First-principles data

compound  space group  method  result  measured
Ir2 Mn1 Rh1  P4/mmm  r2SCAN  log moment slope with log volume 0.99; hydrostatic bulk modulus 263 GPa  -
Mn1 P4  C2/c  r2SCAN  volume 14.9 Å³/atom  Mn1 P4 (P-1): volume = 14.61 Å³/atom (diffraction)